Gold
Ionization energy: 9.23 eV

Boron
Ionization energy: 8.30 eV

Zinc
Ionization energy: 9.39 eV

Cesium
Ionization energy: 3.89 eV

Germanium
Ionization energy: 7.90 eV

Francium
Ionization energy: 4.07 eV